Within DFT-r2SCAN, Cu5AgAu2 (No. 55) is found to have a plasma frequency of 7.35 eV, a Fermi velocity v_F (rms) of 10.3 ×10⁵ m/s, a bulk resistivity × electron mean free path of 9.86 ×10⁻¹⁶ Ω m², a lowest free-carrier plasma energy of 7.14 eV, a maximum plasma energy ħω_p of 7.52 eV and a figure of merit ρλ along the optimal transport axis of 9.55 ×10⁻¹⁶ Ω m².
Within DFT-r2SCAN, Cr2Se3 (P-1) is found to have a plasma frequency of 1.01 eV, a Fermi velocity v_F (rms) of 2.28 ×10⁵ m/s, a bulk resistivity × electron mean free path of 118 ×10⁻¹⁶ Ω m², a lowest free-carrier plasma energy of 0.72 eV, a maximum plasma energy ħω_p of 1.28 eV and a figure of merit ρλ along the optimal transport axis of 78.5 ×10⁻¹⁶ Ω m².
Y2Ni3PtGa2 (P3m1) was studied in DFT-r2SCAN, where its plasma frequency equals 4.71 eV, its Fermi velocity v_F (rms) equals 5.16 ×10⁵ m/s, its bulk resistivity × electron mean free path equals 12.4 ×10⁻¹⁶ Ω m², its lowest free-carrier plasma energy equals 3.53 eV, its maximum plasma energy ħω_p equals 5.20 eV and its figure of merit ρλ along the optimal transport axis equals 10.6 ×10⁻¹⁶ Ω m².
BaMgRu2Ge2 (No. 99) was studied in DFT-r2SCAN, where its plasma frequency equals 2.10 eV, its Fermi velocity v_F (rms) equals 2.56 ×10⁵ m/s, its bulk resistivity × electron mean free path equals 34.7 ×10⁻¹⁶ Ω m², its lowest free-carrier plasma energy equals 1.85 eV, its maximum plasma energy ħω_p equals 2.21 eV and its figure of merit ρλ along the optimal transport axis equals 34.5 ×10⁻¹⁶ Ω m².
Within r²SCAN+rVV10, 1T-PtSe2 (P-3m1) is found to have a plasma frequency of 0.95 eV, a Fermi velocity v_F (rms) of 3.25 ×10⁵ m/s, a bulk resistivity × electron mean free path of 187 ×10⁻¹⁶ Ω m², a lowest free-carrier plasma energy of 0.88 eV, a maximum plasma energy ħω_p of 1.06 eV and a figure of merit ρλ along the optimal transport axis of 152 ×10⁻¹⁶ Ω m². In the lab, PtSe2 (P-3m1) shows a plasma energy of 1.09 eV (in the basal plane, 10 K, Drude-Lorentz fit to infrared conductivity).
Within DFT-r2SCAN, MgTi2In3 (No. 123) is found to have a plasma frequency of 3.29 eV, a Fermi velocity v_F (rms) of 4.08 ×10⁵ m/s, a bulk resistivity × electron mean free path of 20.0 ×10⁻¹⁶ Ω m², a lowest free-carrier plasma energy of 2.46 eV, a maximum plasma energy ħω_p of 3.64 eV and a figure of merit ρλ along the optimal transport axis of 15.9 ×10⁻¹⁶ Ω m².
TiNi4Rh (No. 216) was studied in DFT-r2SCAN, where its plasma frequency equals 3.15 eV, its Fermi velocity v_F (rms) equals 2.18 ×10⁵ m/s, its bulk resistivity × electron mean free path equals 12.0 ×10⁻¹⁶ Ω m² and its degree of transport spin polarisation equals -8 %.
ZrNiAs (No. 194) was studied in DFT-r2SCAN, where its plasma frequency equals 0.83 eV, its Fermi velocity v_F (rms) equals 2.10 ×10⁵ m/s, its bulk resistivity × electron mean free path equals 176 ×10⁻¹⁶ Ω m², its lowest free-carrier plasma energy equals 0.77 eV, its maximum plasma energy ħω_p equals 0.93 eV and its figure of merit ρλ along the optimal transport axis equals 164 ×10⁻¹⁶ Ω m².
Within DFT-r2SCAN, ordered SrIn0.25Al0.75 (No. 25) is found to have a plasma frequency of 2.74 eV, a Fermi velocity v_F (rms) of 3.73 ×10⁵ m/s, a bulk resistivity × electron mean free path of 26.1 ×10⁻¹⁶ Ω m², a lowest free-carrier plasma energy of 1.63 eV, a maximum plasma energy ħω_p of 3.27 eV and a figure of merit ρλ along the optimal transport axis of 17.8 ×10⁻¹⁶ Ω m².
Mg3Ag12Al (No. 123) was studied in DFT-r2SCAN, where its plasma frequency equals 7.77 eV, its Fermi velocity v_F (rms) equals 11.9 ×10⁵ m/s, its bulk resistivity × electron mean free path equals 10.1 ×10⁻¹⁶ Ω m², its lowest free-carrier plasma energy equals 7.50 eV, its maximum plasma energy ħω_p equals 7.91 eV and its figure of merit ρλ along the optimal transport axis equals 9.62 ×10⁻¹⁶ Ω m².
Sc5Pd4Ga (No. 123) was studied in DFT-r2SCAN, where its plasma frequency equals 5.11 eV, its Fermi velocity v_F (rms) equals 5.53 ×10⁵ m/s, its bulk resistivity × electron mean free path equals 11.0 ×10⁻¹⁶ Ω m², its lowest free-carrier plasma energy equals 4.21 eV, its maximum plasma energy ħω_p equals 5.51 eV and its figure of merit ρλ along the optimal transport axis equals 9.77 ×10⁻¹⁶ Ω m².
Ba8Cu3In4N5 (No. 71) was studied in r²SCAN+rVV10, where its plasma frequency equals 2.24 eV, its Fermi velocity v_F (rms) equals 4.34 ×10⁵ m/s, its bulk resistivity × electron mean free path equals 52.7 ×10⁻¹⁶ Ω m², its lowest free-carrier plasma energy equals 0.63 eV, its maximum plasma energy ħω_p equals 3.70 eV and its figure of merit ρλ along the optimal transport axis equals 22.1 ×10⁻¹⁶ Ω m².
Within DFT-r2SCAN, YPt3Al2 (No. 194) is found to have a plasma frequency of 4.95 eV, a Fermi velocity v_F (rms) of 7.62 ×10⁵ m/s, a bulk resistivity × electron mean free path of 16.0 ×10⁻¹⁶ Ω m², a lowest free-carrier plasma energy of 4.33 eV, a maximum plasma energy ħω_p of 5.22 eV and a figure of merit ρλ along the optimal transport axis of 14.7 ×10⁻¹⁶ Ω m².
Ca3PtZn2 (Pnma) was studied in DFT-r2SCAN, where its plasma frequency equals 2.80 eV, its Fermi velocity v_F (rms) equals 3.57 ×10⁵ m/s, its bulk resistivity × electron mean free path equals 24.1 ×10⁻¹⁶ Ω m², its lowest free-carrier plasma energy equals 2.19 eV, its maximum plasma energy ħω_p equals 3.58 eV and its figure of merit ρλ along the optimal transport axis equals 16.2 ×10⁻¹⁶ Ω m².
Within DFT-r2SCAN, Y4Rh4Ge3 (No. 15) is found to have a plasma frequency of 1.85 eV, a Fermi velocity v_F (rms) of 2.47 ×10⁵ m/s, a bulk resistivity × electron mean free path of 38.3 ×10⁻¹⁶ Ω m², a lowest free-carrier plasma energy of 1.54 eV, a maximum plasma energy ħω_p of 2.15 eV and a figure of merit ρλ along the optimal transport axis of 30.6 ×10⁻¹⁶ Ω m².
Within DFT-r2SCAN, HfRhGa (P-62m) is found to have a plasma frequency of 2.64 eV, a Fermi velocity v_F (rms) of 2.41 ×10⁵ m/s, a bulk resistivity × electron mean free path of 20.3 ×10⁻¹⁶ Ω m², a lowest free-carrier plasma energy of 2.29 eV, a maximum plasma energy ħω_p of 3.23 eV and a figure of merit ρλ along the optimal transport axis of 14.5 ×10⁻¹⁶ Ω m².
La2RhIr3P4 (No. 115) was studied in DFT-r2SCAN, where its plasma frequency equals 3.28 eV, its Fermi velocity v_F (rms) equals 3.80 ×10⁵ m/s, its bulk resistivity × electron mean free path equals 18.9 ×10⁻¹⁶ Ω m², its lowest free-carrier plasma energy equals 2.21 eV, its maximum plasma energy ħω_p equals 3.70 eV and its figure of merit ρλ along the optimal transport axis equals 15.0 ×10⁻¹⁶ Ω m².
Within DFT-r2SCAN, Ni6RuPt (No. 123) is found to have a plasma frequency of 5.67 eV, a Fermi velocity v_F (rms) of 3.80 ×10⁵ m/s, a bulk resistivity × electron mean free path of 7.80 ×10⁻¹⁶ Ω m², a lowest free-carrier plasma energy of 5.65 eV, a maximum plasma energy ħω_p of 5.68 eV and a figure of merit ρλ along the optimal transport axis of 7.64 ×10⁻¹⁶ Ω m².
Within DFT-r2SCAN, V5FeRu6 (Cmmm) is found to have a plasma frequency of 4.33 eV, a Fermi velocity v_F (rms) of 3.29 ×10⁵ m/s, a bulk resistivity × electron mean free path of 9.44 ×10⁻¹⁶ Ω m², a lowest free-carrier plasma energy of 4.25 eV, a maximum plasma energy ħω_p of 4.44 eV and a figure of merit ρλ along the optimal transport axis of 8.76 ×10⁻¹⁶ Ω m².
Within DFT-r2SCAN, NiPdAs (No. 129) is found to have a plasma frequency of 4.67 eV, a Fermi velocity v_F (rms) of 4.00 ×10⁵ m/s, a bulk resistivity × electron mean free path of 9.87 ×10⁻¹⁶ Ω m², a lowest free-carrier plasma energy of 4.45 eV, a maximum plasma energy ħω_p of 4.78 eV and a figure of merit ρλ along the optimal transport axis of 9.48 ×10⁻¹⁶ Ω m².
BaSr3Pt8 (R3m) was studied in DFT-r2SCAN, where its plasma frequency equals 3.89 eV, its Fermi velocity v_F (rms) equals 4.52 ×10⁵ m/s, its bulk resistivity × electron mean free path equals 15.9 ×10⁻¹⁶ Ω m², its lowest free-carrier plasma energy equals 3.82 eV, its maximum plasma energy ħω_p equals 4.02 eV and its figure of merit ρλ along the optimal transport axis equals 14.5 ×10⁻¹⁶ Ω m².
Within DFT-r2SCAN, Ni2Pd5Au2 (No. 2) is found to have a plasma frequency of 4.85 eV, a Fermi velocity v_F (rms) of 4.56 ×10⁵ m/s, a bulk resistivity × electron mean free path of 12.3 ×10⁻¹⁶ Ω m², a lowest free-carrier plasma energy of 4.71 eV, a maximum plasma energy ħω_p of 5.01 eV and a figure of merit ρλ along the optimal transport axis of 11.2 ×10⁻¹⁶ Ω m².
Hf4AlC2Bi (P-6m2) was studied in DFT-r2SCAN, where its plasma frequency equals 4.41 eV, its Fermi velocity v_F (rms) equals 7.00 ×10⁵ m/s, its bulk resistivity × electron mean free path equals 18.4 ×10⁻¹⁶ Ω m², its lowest free-carrier plasma energy equals 1.66 eV, its maximum plasma energy ħω_p equals 5.27 eV and its figure of merit ρλ along the optimal transport axis equals 13.1 ×10⁻¹⁶ Ω m².
Within DFT-r2SCAN, BaAu4In3 (P4/mmm) is found to have a plasma frequency of 5.03 eV, a Fermi velocity v_F (rms) of 8.14 ×10⁵ m/s, a bulk resistivity × electron mean free path of 16.8 ×10⁻¹⁶ Ω m², a lowest free-carrier plasma energy of 3.94 eV, a maximum plasma energy ħω_p of 5.49 eV and a figure of merit ρλ along the optimal transport axis of 14.5 ×10⁻¹⁶ Ω m².